crystal	symmetry	case	method	result	expt.
Ga4Mg2La	Immm	-	r2SCAN meta-GGA	ωp 4.07 eV; RMS Fermi velocity 5.82 ×10⁵ m/s; figure of merit ρ0λ 18.9 ×10⁻¹⁶ Ω m²; plasma frequency along the direction where it is lowest 2.43 eV; maximum plasma energy ħω_p 4.90 eV; resistivity × MFP along the best axis 13.4 ×10⁻¹⁶ Ω m²	-
Fe2TaIn	Fm-3m	-	r2SCAN meta-GGA	Pugh's ductility index (B/G) 1.70; longitudinal wave velocity 4.91 km/s; transverse sound velocity 2.82 km/s; average sound velocity 3.13 km/s; Debye temperature (ΘD) 378 K; minimum lattice thermal conductivity κ_min 0.96 W/m-K	-
MgCa2N2	P2_1/c	600 K	r2SCAN meta-GGA	κL,a 3.0 W/m-K; κph ∥ b 3.8 W/m-K; lattice part of the thermal conductivity along c 3.9 W/m-K	-
TaYO4	I4_1/amd	-	r2SCAN meta-GGA	lattice thermal conductivity (κxx + κyy + κzz)/3 at 300 K 3.275 W/m-K; κL (⊥ c, 300 K) 3.172 W/m-K; lattice thermal conductivity parallel to c (300 K) 3.482 W/m-K; average κL at 300 K (isotopically pure) 3.276 W/m-K	-
eta2-CuAl	-	biaxial ε∥ = +1.5%, (001) plane	DFT (PBEsol)	mean atomic volume 14 Å³/atom	unstrained CuAl (C2/m): volume = 14.03 Å³/atom (diffraction)
Mg8RhAg2	Immm	-	r2SCAN meta-GGA	minimum magnesium–rhodium bond distance d_min 2.79 Å; minimum magnesium–silver bond distance d_min 2.80 Å	-
Bi2Ni4ZrHf2Sb2	I-42m	300 K	r2SCAN meta-GGA	median mean free path of heat carriers 99 nm; median group velocity vg of the heat carriers 2.3 km/s; median heat-carrier lifetime 37 ps	-
In5ZnMg6	P2/m	-	r2SCAN meta-GGA	partial DOS of Zn 3d states at EF per eV and Zn atom 0.007; partial DOS of In 5s states at EF per eV and In atom 0.092; partial DOS of In 5p states at EF per eV and In atom 0.44	-